[DFT-LDA] In2SeS (space group Pmn21), (100) surface, film 6.1 angstroms in thickness (remark: doubtful: it includes the strain energy of another functional's geometry): surface energy per unit area = 0.7 J/m^2
[r²SCAN] LiHg5 (space group P-62m): volumetric mass density = 11.94 g/cm3, energy relative to competing phases = 17 meV per atom, crystal binding energy relative to isolated atoms = 0.77 eV/atom, N(E_F) = 0.19 per eV per atom
[PBE+D3(BJ)] 2H-SnS2: single-crystal elastic constant C13 = 13.68 GPa, single-crystal elastic constant C33 = 29.82 GPa, single-crystal elastic constant C44 = 11.32 GPa, ν_H = 0.233; vs experimental value: C33 39 GPa (2H (also labelled 1T), trigonal berndtite, single crystal, 295 K, rho*v_L^2 from time-domain Brillouin scattering velocity)
[r2SCAN+rVV10] Ag3VS4 (space group P-43m): volumetric mass density = 4.02 g/cm3, energy relative to competing phases = 52 meV per atom, crystal binding energy relative to isolated atoms = 3.76 eV/atom
[r²SCAN] GdNi5 (space group F-43m): theoretical energy band gap = 0.0 eV
[r²SCAN] Na3Mn4P4 (space group P4mm): maximum magnetic moment on an individual atom = 3.55 Bohr magnetons, volume magnetization μ_0M = 0.00 T, absolute DOS spin polarization at E_F = 0.0 %, FM stabilisation energy against the most favourable competing order = -421 meV per magnetic atom
[r²SCAN] KNbWO6 (space group Imma): volumetric mass density = 4.93 g/cm3, energy relative to competing phases = 22 meV per atom, crystal binding energy relative to isolated atoms = 6.17 eV/atom
[r²SCAN] Li2SrAg2 (space group I4/mmm): V/N = 23 A^3/atom
[r2SCAN+U+rVV10] Mn4AsCl5 (space group C2/m): volumetric mass density = 3.21 g/cm3, energy relative to competing phases = -1 meV per atom
[r2SCAN+rVV10] Ti2InB2 (space group P63/mmc): volumetric mass density = 6.02 g/cm3, energy relative to competing phases = -22 meV per atom, crystal binding energy relative to isolated atoms = 5.83 eV/atom, N(E_F) = 0.29 per eV per atom
[r2SCAN+rVV10] CaTe3 (space group P4/mmm): energy relative to competing phases = 74 meV per atom, N(E_F) = 0.29 per eV per atom
[LAK] rhombohedral perovskite KNbO3, (0001) plane strained biaxially by -1.5%: V/N = 13 A^3/atom; vs experimental value: unstrained KNbO3 (P4mm): volume 12.98 Å³/atom (diffraction)
[r²SCAN] BaLa2S4 (space group Pm): V/N = 33 A^3/atom
[r²SCAN] PaUAs4 (space group P21/m): volumetric mass density = 9.68 g/cm3, energy relative to competing phases = -10 meV per atom, crystal binding energy relative to isolated atoms = 4.87 eV/atom, N(E_F) = 0.46 per eV per atom
[GGA-PBEsol] epsilon-Ti2N (space group P42/mnm), +1.6% uniaxial strain along [110]: V/N = 12 A^3/atom; vs experimental value: unstrained Ti2N (P42/mnm): volume 12.37 Å³/atom (diffraction)
[GGA-PBEsol] CaPb3S4 (space group Pm-3m): bulk modulus B = 61 GPa
[GGA-PBEsol] TiSiO4 (space group F-43m): bulk modulus B = 116 GPa
[rev-vdW-DF2] GeBrF3 (space group I4mm): volumetric mass density = 3.77 g/cm3, energy relative to competing phases = 73 meV per atom
[r²SCAN] BeCN2 (space group Cmc21): volumetric mass density = 2.70 g/cm3, crystal binding energy relative to isolated atoms = 5.84 eV/atom
[r2SCAN+rVV10] Hf2InB2 (space group P63/mmc): V/N = 15 A^3/atom
[MACE-MPA-0 (machine-learned potential)] AlTiCN (space group R3m) (remark: without LO-TO splitting): highest optical phonon frequency at Γ = 677 cm⁻¹
[DFT-LDA] CaCN2 (space group R-3m): V/N = 14 A^3/atom; vs experimental value: volume 14.54 Å³/atom (diffraction)
[GGA-PBEsol] TaTiAl2 (space group P4/mmm), 2 + 2 superlattice: theoretical energy band gap = 0.0 eV
[MACE-MPA-0 (machine-learned potential)] D022 TiAl3: V/N = 16 A^3/atom
[G0W0 from r2SCAN] In3AlSe6 (space group P1): min. E_g^dir (G0W0, r2SCAN start) = 2.48 eV, ΔE_g (direct minus fundamental, G0W0 from r²SCAN) = 0.04 eV
[GGA-PBE] ScPtIn (space group Pnma): net magnetic moment μ = 0.0 μB per atom
[PBEsol+DMFT at 600 K with a fixed double counting] Re3MnRu (space group C2/m), double counting: fixed, kelvin: 600: smaller of the magnetic-ion shares of the valence and conduction band edge states in DMFT, taken as 0 when no gap exists or a wide band sets it = 0.0 %
[r²SCAN] 2H-SiGe, -1% [1-100] uniaxial strain: E(ε) − E(0) = 1.116 meV per atom, uniaxial stress (tension positive) = -1.685 GPa
[HSE] ZnAl2Se4 (space group I-42m): V/N = 24 A^3/atom; vs experimental value: ZnAl2Se4 (I-4): volume 23.58 Å³/atom (diffraction)
[r²SCAN] ScAuAl (space group P-62c): volumetric mass density = 8.09 g/cm3, crystal binding energy relative to isolated atoms = 4.51 eV/atom, N(E_F) = 0.40 per eV per atom
[r2SCAN+rVV10] NaTl2TaTe4 (space group I-42m): V/N = 34 A^3/atom
[r²SCAN] Ag3IrO4 (space group P-1): maximum magnetic moment on an individual atom = 0.65 Bohr magnetons, volume magnetization μ_0M = 0.00 T, absolute DOS spin polarization at E_F = 0.0 %, FM stabilisation energy against the most favourable competing order = -14 meV per magnetic atom